{"formula": "CaAu2", "sg": "Imma", "xc": "DFT-HSE06", "volume [Å³ per atom]": 22.8, "measured": "volume 21.88 Å³/atom (diffraction)"}
{"formula": "Sr2P4O12·6H2O", "sg": "P-1", "case": "hole carriers", "xc": "HSE06 with spin–orbit coupling", "remark": "The holes are so heavy that they may hop rather than move in bands, which the calculation assumes", "S (900 K, doping 1e+18 cm⁻³) [uV/K]": 823, "S (900 K, doping 1e+19 cm⁻³) [uV/K]": 624, "S (900 K, doping 1e+20 cm⁻³) [uV/K]": 426, "S (900 K, doping 1e+21 cm⁻³) [uV/K]": 229}
{"formula": "Ga2Te3", "sg": "Cc", "case": "neutral Ga vacancy, Ga-rich", "xc": "r2SCAN+rVV10", "defect formation energy [eV]": 1.95}
{"formula": "Na2AgZrF8", "sg": "Cmmm", "xc": "DFT-HSE06", "calculated smallest direct band-gap energy E_g,dir [eV]": 3.08}